Ga3AsS3 (space group Pmn21) by HSE06 => calculated least direct gap 2.00 eV
aluminum trihydride (space group Fd-3m) by r²SCAN => calculated least direct gap 4.04 eV [experiment: AlH3 (R-3c): optical gap 3.72 eV (powder, UV-vis diffuse reflectance absorption edge)]
sodium phosphorodithioate (space group C2) by r²SCAN+rVV10 => calculated least direct gap 4.08 eV
PbMoO4 (space group Cmcm) by HSE06 => calculated least direct gap 4.39 eV
cubic antiperovskite Ca3PN by HSE06 => calculated least direct gap 1.63 eV
LiScPN3 (space group Cc) by HSE06 => calculated least direct gap 3.97 eV, density 3.15 g/cm³
ordered BaHg0.5Cd0.5O2 (space group P4/mmm) by HSE06 => calculated least direct gap 1.40 eV
PbHgSeCl2 (space group Cmcm) by HSE06 => calculated least direct gap 2.57 eV
lead(IV) fluoride (space group I4/mmm) by PBE => calculated least direct gap 2.29 eV
ordered TiNI0.5Br0.5 (space group Pmm2) by HSE06 => calculated least direct gap 0.63 eV
Ba3Cd2Zn4O9 (space group Immm) by HSE06 => calculated least direct gap 2.75 eV
CaFe2O4 (space group Fd-3m) by r²SCAN => calculated least direct gap 1.56 eV [experiment: CaFe2O4 (Pnma): band gap 1.9 eV (p-type)]
HgAuF4 (space group P-1) by HSE06 => calculated least direct gap 2.97 eV
CsBiHgTe3 (space group Cmcm) by HSE06 => calculated least direct gap 1.15 eV
lead sulfocyanate (space group P-4m2) by HSE06 => calculated least direct gap 3.27 eV
La3Cu3Bi4 (space group I-43d) by HSE06 => calculated least direct gap 0.59 eV
BaBiAuO2 (space group Cmcm) by HSE06 => calculated least direct gap 2.33 eV
Cs2TlBiI6 (space group R-3) by HSE06 => calculated least direct gap 2.11 eV
Rb5(ClO4)Cl4 (space group C2/m) by r²SCAN+rVV10 => calculated least direct gap 5.77 eV
ScSbSe3 (space group R3m) by HSE06 => calculated least direct gap 1.27 eV
CdB2O4 (space group C2/c) by HSE06 => calculated least direct gap 5.70 eV
lithium borofluoride (space group R-3) by HSE06 => calculated least direct gap 11.25 eV
ottemannite (Sn2S3) (space group Pnma) by HSE06 => calculated least direct gap 1.53 eV
Ca2Lu2O5 (space group C2/m) by HSE06 => calculated least direct gap 5.09 eV